DFT results

Calculations on Pt2CaNaP2 in Imm2 with anisotropic Eliashberg theory in PBEsol yield a superconducting temperature by anisotropic Eliashberg theory of 5.2 K.
Calculations on PdPtSe3Te in P21 with rev-vdW-DF2 yield a density of states within about 0.4 eV of the Fermi level of 0.277 states/eV per atom.
With HSE06, we obtain for SrGeF6 in R-3m a theoretical least direct gap of 8.33 eV and a density of 4.47 g/cm³.
Calculations on alpha-quartz SiO2 in P3121 (at 8 GPa) with GGA-PBEsol yield a lattice constant a of 4.654 Å, a lattice constant c of 5.251 Å, a density of 3.038 g/cm³, a mean distance to the nearest neighbour of 1.613 Å, a shortest distance from Si to its first shell of neighbours of 1.613 Å and a longest distance from Si to its first shell of neighbours of 1.622 Å. Experiment gives SiO2 (P3221) at ambient pressure a = 4.914, c = 5.405 Å (298 K, X-ray diffraction). Experiment gives SiO2 (quartz, P3121) at ambient pressure a density of 2.655 g/cm³ (given as specific gravity).